Calculated properties

| compound | space group | case | method | remark | result | lab value |
|---|---|---|---|---|---|---|
| Gd2Be2GeO7 | P-421m | - | r2SCAN | - | bulk modulus B_0 163 GPa | - |
| MnFeF6 | P21/c | - | r²SCAN+U | not an altermagnet | degree of spin polarisation of a current flowing in the best direction 0.00 %; maximum altermagnetic spin splitting 0.00 eV; mean altermagnetic band splitting 0.000 eV | - |
| U2SbN2 | I4/mmm | - | r2SCAN | - | magnetic polarization J 0.37 T; spin polarization P at the Fermi energy 98 % | - |
| Fe6GeIr | R-3m | - | r2SCAN | - | D(E_F) with spin-orbit interaction 0.62 per eV per atom | - |
| monoclinic ZrO2(11-1)/cubic CsPbF3(100) | - | - | r²SCAN+rVV10 with HSE06 band edges | - | E_v(ZrO2) - E_v(CsPbF3) -1.68 eV | - |
| CdZn4Se5 | I-4m2 | Zn vacancy, site 4e at 0 0 0.39 | r²SCAN with HSE06 band edges | further charges may be stable | (−/2−) charge transition level above the VBM 0.93 eV; (−/2−) charge transition level below the CBM 1.18 eV | - |
| LiS2Sc | P3m1 | temperature: 300, grain: 20 | r²SCAN+rVV10 | - | lattice thermal conductivity along the c axis at 300 K (BTE, r2SCAN) 6.43 W/m·K | - |
| Mg2IrGa3 | P63/mmc | - | r2SCAN | - | average interband ε₂ between 800 and 2500 nm 23 | - |
| K2NiF4-type O4SnSr2 | I4/mmm | - | vdW-DF-cx | - | calculated band gap E_g 2.77 eV | O4SnSr2 (Cmce): optical gap = 4.6 eV (roughly, at an unstated temperature, by optical absorption) |
| HgI2Pb2S2 | C2/m | - | r²SCAN with spin–orbit coupling | - | valence-band spin splitting Δ_v 0.00 meV; valence-band spin-splitting coefficient α 0.00 eV Å; spin-orbit-induced spin splitting in the conduction band 0.00 meV; spin-splitting coefficient α_CB 0.00 eV Å | - |
| B18Ba2Y | P4/mmm | - | r2SCAN | - | intraband plasma frequency 3.00 eV; root mean square (RMS) electron velocity on the Fermi surface 8.17 ×10⁵ m/s; resistivity–mean free path product (ρλ) 46.1 ×10⁻¹⁶ Ω m²; lowest Drude plasma frequency 1.92 eV; max. plasma freq. 3.42 eV; resistivity–mean free path product along the best axis 36.2 ×10⁻¹⁶ Ω m² | - |
| Co2MgSc2 | P4/m | - | r2SCAN | - | main component V_zz of the EFG tensor at Sc 2.62 ×10²¹ V/m²; asymmetry parameter of the electric field gradient at Sc 0.40; size of the Sc NMR quadrupolar coupling C_Q 13.9 MHz; Sc NQR frequency ν_NQR (highest line) 2.93 MHz; main component V_zz of the EFG tensor at Co -2.36 ×10²¹ V/m²; asymmetry parameter of the electric field gradient at Co 0.25 | - |